| Crystal | Symmetry | System | Functional | Result | observed |
|---|---|---|---|---|---|
| trigonal Cs₂HfF₆ (cesium hafnium fluoride) | P3̄m1 | - | PBE0 | calculated least direct gap 10.15 eV | - |
| AgVO2F2 | P21/m | - | HSE | calculated least direct gap 2.64 eV; calculated band gap with spin-orbit coupling 2.51 eV | - |
| cubic Fr₂AgBiBr₆ (francium silver bismuth bromide) | Fm3̄m | - | HSE | calculated least direct gap 3.20 eV; calculated band gap with spin-orbit coupling 1.76 eV; calculated least direct gap with spin-orbit coupling 2.38 eV | - |
| InAl3Sb4 | Pmn21 | - | HSE06+D3 | calculated least direct gap 1.50 eV; calculated band gap with spin-orbit coupling 1.19 eV; density 4.84 g/cm³; energy above competing phases 9 meV/atom | - |
| monoclinic Cd₂(CN₂)F₂ | C2/m | - | HSE | calculated least direct gap 3.82 eV; calculated band gap with spin-orbit coupling 3.47 eV | - |
| SrSc2(SeO3)4 | P-1 | - | r2SCANh | calculated least direct gap 5.41 eV; density 3.97 g/cm³; energy above competing phases 3 meV/atom | - |
| monoclinic YAs₃O₉ | Cc | - | r²SCAN | calculated least direct gap 4.31 eV | - |
| orthorhombic Ca₂SnO₄ (calcium tin oxide) | Pbca | - | HSE | calculated least direct gap 4.81 eV; density 4.61 g/cm³; energy above competing phases 37 meV/atom | Ca2SnO4 (Pbam): band gap 5.05 eV |
| K4BeO3 | P-1 | - | HSE | calculated least direct gap 3.52 eV; calculated band gap with spin-orbit coupling 3.49 eV | - |
| gillespite (BaFeSi₄O₁₀) | - | - | PBE0 | calculated least direct gap 5.15 eV | - |
| orthorhombic Sr₂PbF₆ (strontium lead fluoride) | Immm | - | HSE | calculated least direct gap 6.76 eV; calculated band gap with spin-orbit coupling 5.86 eV; calculated least direct gap with spin-orbit coupling 6.27 eV | - |
| orthorhombic LiSi₃As₃ | Pbam | - | HSE | calculated least direct gap 1.87 eV | - |
| hexagonal AlSe (aluminum selenide) | P6₃/mmc | - | HSE | calculated least direct gap 3.26 eV; calculated band gap with spin-orbit coupling 2.33 eV; density 3.17 g/cm³; energy above competing phases -11 meV/atom | - |
| orthorhombic CsIrNbO₆ (cesium iridium niobium oxide) | Imma | - | HSE | calculated least direct gap 1.39 eV | - |
| monoclinic Ba₂TiS₄ (barium titanium sulfide) | P2₁/c | - | HSE | calculated least direct gap 3.21 eV; calculated band gap with spin-orbit coupling 3.20 eV | - |
| monoclinic C₁₂H₁₂N₂O₂ | P2₁/c | - | HSE | calculated least direct gap 4.79 eV; calculated band gap with spin-orbit coupling 4.72 eV | - |
| CaGe3S4 | Pm | - | r2SCAN+rVV10 | calculated least direct gap 0.87 eV | - |
| trigonal MgGaIO₆ | P3̄1c | - | HSE | calculated least direct gap 4.43 eV; calculated band gap with spin-orbit coupling 4.35 eV; calculated least direct gap with spin-orbit coupling 4.43 eV | - |
| monoclinic SbAs₃Te₆ | P2₁/m | - | HSE | calculated least direct gap 0.76 eV; calculated band gap with spin-orbit coupling 0.54 eV; calculated least direct gap with spin-orbit coupling 0.58 eV | - |
| orthorhombic Rb₂CuVS₄ (rubidium copper vanadium sulfide) | Fddd | structure relaxed with r2SCAN+rVV10 | HSE | calculated least direct gap 2.59 eV | - |
| cubic SnS₂ (tin sulfide) | Fd3̄m | - | GW (G₀W₀@r2SCAN) | calculated least direct gap 2.43 eV; quasiparticle weight at valence top 0.75; quasiparticle weight at conduction bottom 0.79; calculated band gap with spin-orbit coupling 2.31 eV; calculated least direct gap with spin-orbit coupling 2.42 eV | SnS2 (CdI2 type, berndtite, P-3m1): band gap 2.2 eV; SnS2 (P-3m1): smallest direct gap 2.88 eV (optical measurement) |
| orthorhombic Al₄SiC₄ | Pnma | - | HSE | calculated least direct gap 2.07 eV | Al4SiC4 (hexagonal wurtzite-type Al4SiC4, P63mc): smallest direct gap 3.2 eV (phase modulated spectroscopic ellipsometry) |
| triclinic Zr₇O₁₁N₂ | P1 | - | HSE | calculated least direct gap 4.59 eV; calculated band gap with spin-orbit coupling 4.55 eV | - |
| CaPd3Ti4O12 | Im-3 | - | HSE | calculated least direct gap 2.14 eV; calculated band gap with spin-orbit coupling 2.13 eV | - |